Computed values

An isolated sheet of tungsten sulfide WS2 in #194 (5 monolayers) was studied in MACE-MPA-0+D3(BJ) (machine-learned potential), where its cleavage energy equals 0.50 J/m2.

TaV2Al3Si3 in C2 was studied in DFT (PBE), where its density equals 5.69 g/cm³, its energy above competing phases equals 107 meV/atom, its cohesive energy equals 5.08 eV/atom and its states at Fermi level equals 0.57 per eV per atom.

Within r2SCAN meta-GGA, Zr2Be3Si in P-6m2 is found to have a bulk modulus of 136 GPa.

Within r2SCAN meta-GGA, Pb4IF7 in #63 is found to have a volume of 19.1 Å³/atom.

Within DFT (PBEsol), L12 Co3Ta in #221 is found to have a calculated band gap of 0.00 eV.

Within PBE disordered spins, mean field, the Mn-Ni-Be compound MnNiBe2 in #225 (transition: Curie) is found to have a mean-field Curie temperature from disordered spins of 977 K.

NiAs-type ZrTe was studied in r²SCAN+D4, where its net magnetic moment equals 0.00 μB/atom.

P2TeO7 in #14 was studied in r²SCAN+rVV10, where its strongest infrared line between 770 and 1250 cm⁻¹ equals 917 cm⁻¹, its share of the strongest infrared line between 770 and 1250 cm⁻¹ in the strength of all equals 18 %, its strength of the strongest infrared line between 770 and 1250 cm⁻¹ equals 1803 km/mol per formula unit and its strength per volume of all the infrared lines between 770 and 1250 cm⁻¹ equals 49.56 km/mol per Å³.

the potassium rhodium zinc phosphide KRh4Zn2P2 in #123 (compare: mixture) was studied in DFT (PBEsol), where its volume in PBEsol equals 16.57 Å³ per atom and its formation energy in PBEsol equals -0.564 eV per atom.

Within HSE06 hybrid DFT, the lithium cadmium indium oxide LiCdInO3 in #12 is found to have a calculated band gap of 2.55 eV.

Within r²SCAN+D3(BJ), 2H-SnS2 in P-3m1 (+1% biaxial strain in the (0001) plane) is found to have a mean electron effective mass of 0.43 m_e.

Within DFT (PBEsol), the Nb-Mo-Al compound NbMo2Al in #123 is found to have a bulk modulus of 204 GPa.

graphite (C) in #194 (ε_biax = +1% in the (0001) plane) was studied in rev-vdW-DF2, where its lattice constant a equals 2.493 Å, its lattice constant c equals 6.637 Å, its density equals 2.233 g/cm³, its mean distance to the nearest neighbour equals 1.439 Å, its shortest distance from C to its first shell of neighbours equals 1.439 Å and its longest distance from C to its first shell of neighbours equals 1.439 Å. Measurements on unstrained C (hexagonal graphite, P63/mmc) find a = 2.462, c = 6.707 Å (300 K, quoted earlier experiment). Measurements on unstrained C (pyrolytic graphite, P63/mmc) find a density of 2.2 g/cm³ (298 K).

Within r²SCAN+U, the silver nickel fluoride Ag3Ni2F7 in #8 is found to have a calculated band gap of 1.68 eV.

Within PET-OMat-S+D3(BJ) (machine-learned potential), a sheet of InGaS2 in R3m (2 layers) is found to have a cleavage energy of 0.31 J/m2.

the copper indium selenide CuInSe2 in #160 was studied in PET-OMat-S (machine-learned potential), where its formation energy equals -0.39 eV/atom. Experimentally, CuInSe2 (I-42d) has a formation enthalpy of -200 kJ/mol.